DFT results

Task: estimate the r2SCAN+U result for BaPuO4(OH)·H2O in P-1, No. 2.
Answer: magnitude of the spin contribution to the plutonium magnetic moment in the presence of SOC 0.93 μ_B

Q: What does HSE06 hybrid DFT give for a (101)-oriented AgFeS2O8 surface in C2/m, No. 12 (O termination above O and 2 O, from the bulk band edges)?
A: The surface electron affinity χ is 5.8 eV.

Q: What does r2SCAN meta-GGA give for a (106)-oriented InZnAgSe3 surface in I-42d, No. 122?
A: The surface energy γ is 0.4 J/m^2.

Task: estimate the r2SCAN+rVV10 result for C11H11N5O4 in P-1, No. 2.
Answer: ratio of bulk modulus to shear modulus 2.70, vl 3.87 km s⁻¹, transverse sound velocity 1.93 km s⁻¹, Debye sound velocity vD 2.16 km s⁻¹, Debye characteristic temperature 307 K and minimum phonon thermal conductivity 0.98 W/mK

Q: What does PET-OMat-S (machine-learned potential) give for Hf2MnFeIr2Al2 in P-4m2?
A: The volume per atom is 15 Å3/atom.

Task: estimate the r2SCAN+rVV10 result for BiSr4Te3 in Pm-3m, No. 221.
Answer: imaginary dielectric function ε2 (interband only) at 3 eV 2.7 and imaginary dielectric function ε2 (interband only) at 5 eV 6.7

Task: estimate the r2SCAN meta-GGA result for La on a Ge(001) substrate.
Answer: interface energy per unit area -3.05 J/m^2

Q: What does r2SCAN+rVV10 give for iridium diphosphide (IrP2) in P2_1/c, No. 14?
A: The D_calc is 9.27 g/cm3, the energy above the convex hull of competing phases is -144 meV/atom and the cohesive energy is 5.72 eV atom⁻¹.
Experiment gives it a density of 9.32 g/cm³ (300 K).

Task: estimate the DFT (PBEsol) result for MgNi3B in Pm-3m.
Answer: volume per atom 11 Å3/atom

Q: What does r2SCAN+rVV10 give for Bi4Pd2Ba3 in C2/m, No. 12?
A: The bandgap calculated with spin–orbit coupling (SOC) is 0.00 eV.

Q: What does r2SCAN with HSE06 band edges give for Be(B) in Sr3B2S6 in C2/c, No. 15?
A: The number of singly occupied orbitals in the +1 charge state is 0.00, the number of singly occupied orbitals in the 0 charge state is 1 and the number of singly occupied orbitals in the -1 charge state is 0.00.

Q: What does r2SCAN+rVV10 give for Zr6Ba2BCl17 in I4/m, No. 87?
A: The conduction-band density-of-states effective mass is 4.0 m_0, the Nc at 300 K is 2e+20 cm⁻³, the energy separation to the next conduction band is 0.82 eV, the mh is 2.6 m_0, the mh* (DOS) is 13 m_0 and the Nv at 300 K is 1.2e+21 cm⁻³.

Q: What does r2SCAN+rVV10 with HSE06 band edges give for Fm-3m Ar(110) on C2221 Y3TaO7(100), fit 3?
A: The valence band offset of Ar with respect to Y3TaO7 is -5.53 eV and the conduction band offset of Ar with respect to Y3TaO7 is -0.189 eV.

Task: estimate the r2SCAN+rVV10 result for Ga2Y3Mg in P4/mmm, No. 123 (remark: doubtful: it includes the strain energy of another functional's geometry).
Answer: ΔHf -0.5 eV atom⁻¹

Task: estimate the HSE06 hybrid DFT result for layered lithium niobite.
Answer: electron effective mass m* 1.64 m_0

Task: estimate the r2SCAN+rVV10 result for HfCe3K4Se8 in R-3m, No. 166.
Answer: distance between the nearest hafnium and selenium atoms 2.75 Å, distance between the nearest cerium and selenium atoms 2.97 Å and distance between the nearest potassium and selenium atoms 3.23 Å

Q: What does the RPA on the spins' coupling (on r2SCAN+U's orbitals) give for orthorhombic lanthanum ferrite in Pnma, No. 62?
A: The RPA energy gain of ferromagnetic over antiparallel alignment is -203 meV per magnetic atom and the RPA cation–anion–cation exchange constant is -33.9 meV.

Q: What does r2SCAN, against HSE06's band edges give for C(i) in AlIn3P4 in P-43m, No. 215?
A: The donor transition level below the conduction band minimum is 0.71 eV, the acceptor charge transition level referenced to the VBM is 1.65 eV and the depth of the deepest CTL from the closest band edge is 0.71 eV.

Q: What does r2SCAN meta-GGA give for RuAgNa2F8 in Cmmm, No. 65?
A: The magnetic moment per atom is 0.0 Bohr magnetons per atom.

Task: estimate the r2SCAN+rVV10 result for amorphous As17Ge16Se67 (remark: a learned potential made the glass).
Answer: cv (harmonic, 500 K) 0.316 J/(g K) and cv (harmonic, 600 K) 0.318 J/(g K)

Q: What does DFT (PBEsol) give for 27R-SiC in R3m (-3% uniaxial strain along [1-100]) (remark: without LO-TO splitting)?
A: The highest phonon wavenumber at q = 0 (without LO–TO splitting) is 953 1/cm.
Experimentally, unstrained SiC (3-layer polytype, F-43m) has a highest zone-centre phonon of 795 cm⁻¹ (Raman).

Q: What does DFT (PBEsol) give for InPd3 in Pm-3m, No. 221 ((111) in-plane biaxial strain of -1.5%)?
A: The lowest zone-center optical phonon frequency (negative if imaginary) is 126.7 1/cm.

Task: estimate the HISS+SOC result for Y2ZnGeO6 in R3.
Answer: electron effective mass m* 0.47 m_0

Q: What does r2SCAN meta-GGA give for Be2La2SiO7 in P-42_1m, No. 113?
A: The in-plane (ab) electron effective mass is 10 m_0 and the me* along c is 7.9 m_0.